Crystal  Space group  System  Method  Remark  Result  observed
Ga₂Te₃ (gallium(III) telluride)  Cc, monoclinic  -  HSE06 + spin-orbit coupling  -  Seebeck coefficient α (undoped, direction of maximum σ, T = 600 K) 133 μV/K; Seebeck coefficient α (undoped, direction of maximum σ, T = 900 K) 0 μV/K; S (undoped, second-best conducting axis, 600 K) -644 μV/K; S (undoped, second-best conducting axis, 900 K) -426 μV/K; undoped Seebeck coefficient along the third-best conducting direction at 600 K 114 μV/K; undoped Seebeck coefficient along the third-best conducting direction at 900 K 10 μV/K  -
IrNi₂ZnO₆  R3, rhombohedral  -  r²SCAN+U  -  shortest Ir–O distance 1.92 Å; shortest Zn–O distance 1.97 Å; shortest Ni–O distance 2.00 Å  -
sanmartinite (zinc tungstate)  -  -  DFT (PBEsol)  without LO-TO splitting  maximum zone-center phonon frequency (no LO-TO splitting) 880 cm⁻¹  highest zone-centre phonon = 906.9 cm⁻¹ (Raman scattering)
Magnéli phase Ti₉O₁₇  -  -  r²SCAN+U  -  mh* (15° from a*) 23 m_0  -
Hf2N2Te  P63/mmc  -  hybrid DFT (HSE06)  -  calculated energy band gap 0.00 eV  -
Be₂Na₂Si₃O₉  Pnma, orthorhombic  -  r²SCAN shifted to the HSE06 gap  -  long-wavelength index of refraction 1.53; ion-clamped dielectric constant 2.33; refractive index n (λ = 589 nm) 1.54; double refraction at long wavelengths 0.019; birefringence (λ = 589 nm) 0.020; constringence 80  -
LiB₂N₂H₁₁  P2₁/c, monoclinic  -  r²SCAN+rVV10  -  electron mass in a direction 12° away from the perpendicular to the b–c plane 1.1 m_0; electron effective mass along the b axis 1.2 m_0; effective mass mn* for electrons 12° away from the c axis 2.3 m_0  -
CaLa2AlN  P4/mmm  -  r²SCAN+rVV10  -  elastic constant C11 137 GPa; elastic constant C12 37.9 GPa; elastic constant C13 35.6 GPa; elastic constant C33 111 GPa; elastic constant C44 46.8 GPa; elastic constant C66 42.7 GPa  -
FeTiO₃ (iron(II) titanate)  Cc, monoclinic  -  r²SCAN+U shifted to the HSE06 gap  -  principal refractive index at 589 nm (axis inclined 11° to c) 2.45; n(589 nm) at 21° from the a axis 2.63; refractive index nb at 589 nm 2.79  FeTiO3 (ilmenite, R-3): refractive index = 2.7 (at 589 nm, in the basal plane)
Ge₄C  C2/m, monoclinic  -  DFT (PBEsol)  -  wavenumber of the lowest-lying optical phonon at the Brillouin zone centre (negative if imaginary) 56.69 cm⁻¹  -
NiMgO₂  R3̄m, rhombohedral  -  r²SCAN+U  -  shortest Mg–O distance 2.09 Å; shortest Ni–O distance 2.10 Å  -
CoGa₂S₄ (cobalt thiogallate)  I4̄2m, tetragonal  at T = 600 K  DFT (r2SCAN)  -  intragranular κ_lat along the a axis (grain size 100 nm) 5.0 W/m-K; b-axis lattice thermal conductivity of a single 100 nm grain 5.0 W/m-K; lattice thermal conductivity along the c axis within a single 100 nm grain 4.0 W/m-K  -
ordered Sc₀.₇₅Ga₀.₂₅N  C2/m, monoclinic  (010) face, 7.8 Å slab  DFT (r2SCAN)  -  VBM depth below vacuum 3.68 eV  -
Ru₂SmCP  Cmcm, orthorhombic  -  DFT (r2SCAN)  -  optical reflectivity R at 450 nm 48 %; optical reflectivity R at 550 nm 48 %; optical reflectivity R at 633 nm 49 %; optical reflectivity R at 650 nm 49 %  -
Mn(HSO₄)₂·H₂O  P2₁/c, monoclinic  -  r²SCAN+U+rVV10  -  hole effective mass along b 2.8 m_0  -
IrCeI  P3̄m1, trigonal  -  r²SCAN+rVV10  -  EFG asymmetry (I) 0.00  -
ZrSe₂ (zirconium diselenide)  P3̄m1, trigonal  temperature: 300, bands: hse06, carriers: electrons, doping: 19  AMSET without the carriers' screening of phonons (r²SCAN's bands fitted to HSE06's, with spin-orbit coupling)  -  S (AMSET, ne = 10¹⁹ cm⁻³, T = 300 K) -308 μV/K; AMSET-calculated power factor (PF) at 300 K, maximised over electron concentration 10.9 μW/(cm K²); AMSET power factor at 300 K and optimal electron doping along the most favourable axis 14.7 μW/(cm K²); n-type power factor anisotropy at 300 K (AMSET, best-axis peak over worst-axis value at the same doping) 4.3; zT_max (n-type, 300 K, assumed κ_lat) 0.25  -
Pt₂IrMg₃La₃  P6̄2m, hexagonal  -  DFT (r2SCAN)  -  magnitude of the Mg quadrupole coupling constant 4.78 MHz; highest-frequency Mg NQR line 1.41 MHz  -
AlCaGeF  P4/nmm, tetragonal  -  DFT (r2SCAN)  -  zz component of the Ca electric-field-gradient tensor in its principal axis system 1.28 ×10²¹ V/m²; EFG asymmetry (Ca) 0.00; magnitude of the Ca quadrupole coupling constant 1.26 MHz; highest-frequency Ca NQR line 0.270 MHz; zz component of the Al electric-field-gradient tensor in its principal axis system 0.065 ×10²¹ V/m²; EFG asymmetry (Al) 0.00  -
Sr4MgSi2N6  Fddd  at 300 K  DFT (r2SCAN)  -  median mean free path of heat-carrying phonons 7.8 nm; κ-weighted median phonon speed 2.9 km/s; thermal-conductivity-weighted median phonon lifetime 3.9 ps  -
CoFe₄Nd  P6̄m2, hexagonal  -  DFT (r2SCAN)  -  compression modulus 122 GPa  -
tetragonal PbTiO₃(100) with an orthorhombic RuB₂(110) overlayer  -  -  r²SCAN+rVV10 with HSE06 band edges  this method failed a lab check: a barrier's change between two metals on one substrate  electron barrier height 0.531 eV; hole barrier height 2.33 eV  -
MoTe₂ (molybdenum ditelluride)  P6̄m2, hexagonal  -  HSE06 + spin-orbit coupling  -  thermopower S (undoped, T = 600 K) -264 μV/K; thermopower S (undoped, T = 900 K) -176 μV/K  -
SeCl4  C2/c  -  MACE-MPA-0 (a learned potential that was trained on PBE), at its own relaxed structure and not DFT's  -  formation energy -0.35 eV/atom  formation enthalpy = -183.3 kJ/mol (298 K)